Simulation summary

Q: What does PET-OMat-S (machine-learned potential) give for Sr2CaSSe2 [C2/c]?
A: The volume is 28.6 A^3/atom.

Task: estimate the r²SCAN+U result for Ni₅O₈ [R-3m, No. 166].
Answer: compression modulus 131 GPa

Q: What does HSE give for Na₈OI₃Br₃ [R-3m, No. 166]?
A: The computed lowest direct bandgap is 3.92 eV, the computed electronic band gap E_g with SOC included is 3.86 eV and the computed minimum direct band gap with spin-orbit coupling is 3.86 eV.

In the lab, PtSn (P63/mmc) shows a volume of 19.91 Å³/atom (diffraction).
Task: estimate the GGA-PBEsol result for NiAs-type PtSn [P63/mmc].
Answer: volume 20.0 A^3/atom

Q: What does r²SCAN give for the Ta₂W₃ (001) surface [P4/mmm, No. 123] (8.0 Å thick layer)?
A: The average nearest-neighbor distance is 2.695 Å, the film thickness measured between the outermost atomic centers is 6.063 Å and the minimum nearest-neighbour distance is 2.669 Å.

Q: What does r²SCAN+rVV10 give for the trigonal PtSe₂(0001)/orthorhombic CdP₂(100) interface?
A: The minimum interfacial distance is 2.86 Å and the interfacial dipole is 0.32 eV.

Task: estimate the BSE on r²SCAN result for RhSi₄O₈N₂Br [P2₁/m, No. 11] (element: N).
Answer: BSE core-exciton binding energy of the first N K-edge peak 2.5 eV and nitrogen K-edge XANES linear dichroic signal 16.40 Mb

Q: What does HSE give for Tc2O3Cl4 [C2/m]?
A: The computed energy gap is 0.00 eV.

Task: estimate the r²SCAN result for Li₂TlNO₄ [I-42m, No. 121].
Answer: total (electronic + ionic) dielectric constant 15.5

Task: estimate the r²SCAN result for Y₇Ni₅In₆Ge₃ [P-6, No. 174].
Answer: compression modulus 88 GPa

Task: estimate the r²SCAN result for the crystalline NbZrC₂/a-ZrO₂ interface (remark: a learned potential made the glass).
Answer: vacuum work function of the electrode cleaved from the insulator 3.322 eV and unrelaxed work of adhesion 1.945 J/m²

Task: estimate the r²SCAN result for La3Ni3Al [Cmcm].
Answer: average La Bader charge 1.11 e, average Ni Bader charge -1.32 e and average Al Bader charge 0.63 e